DFT results

## amorphous Zr0.81Al0.19Ox
r2SCAN+rVV10 results
remark: a learned potential made the glass
volumetric mass density: 5.134 g/cc
Young's modulus (Y): 145.828 GPa
average number of nearest neighbors per cation: 6.147
average bond length d_avg: 2.086 Å
ΔE_f: -3.581 eV atom⁻¹

## Ca2PbSnO6 in P21/c
DFT-HSE06 results
calculated energy gap: 2.80 eV

## Pd6Ge2Bi in Pnma, orthorhombic
r2SCAN+rVV10 results
volume per atom: 16.0 A^3/atom

## trigonal indium sulfide
r2SCAN+rVV10 results
calculated smallest valence-to-conduction band separation at the same k-point: 1.45 eV
observed: In2S3 (β, tetragonal, spinel type, I41/amd): smallest direct gap 2.03 eV

## Hg2GeSiAs4 in I-4, tetragonal, evaluated at temperature T = 300 K
r2SCAN+rVV10 results
a-axis κ_ph within one 100 nm crystallite: 0.84 W/(m K)
phonon thermal conductivity in the b direction inside one 100 nm grain: 0.84 W/(m K)
intragranular κ_lat along the c axis (grain size 100 nm): 0.68 W/(m K)

## Si2CN4 in Aea2, orthorhombic, -4.5% equibiaxial strain in (010), other strain components zero
WC results
calculated energy gap: 4.19 eV

## C6Al2Cl10N2S4 in P-1, triclinic
HSE06+D3 results
a: 7.243 Å
length of lattice vector b: 7.336 Å
c-axis lattice parameter: 11.34 Å
ρ_calc: 1.911 g/cc
average distance from each atom to its closest neighbor: 1.758 Å
minimum first-shell distance around S: 1.544 Å
observed: a = 7.202, b = 7.229, c = 11.284 Å (293 K, X-ray diffraction, on the paper's own axes)

## orthorhombic CaCl2 in Pnnm
GW (G₀W₀@r2SCAN) results
calculated smallest valence-to-conduction band separation at the same k-point: 9.25 eV
quasiparticle renormalization factor Z at the VBM: 0.81
Z factor at the conduction band edge: 0.85
observed: band gap 10.5 eV (single crystal, XPS and quantum yield)

## HfFe4B in P6/mmm, hexagonal
DFT-r2SCAN results
ε″ (interband, 3 eV): 16
ε″ (interband, 5 eV): 8.8

## AsSeBr in P21/m
HSE06+D3(BJ) results
volume per atom: 25.2 A^3/atom

## Sc2ZnIn5 in Amm2, orthorhombic
DFT-r2SCAN results
5p-projected electron count per In site in the occupied bands: 2.2
occupied In 5p band center relative to the Fermi level: -3.51 eV

## amorphous In43Sn29Al28 oxide
DFT-r2SCAN results
remark: a learned potential made the glass
low-frequency dielectric constant: 13.398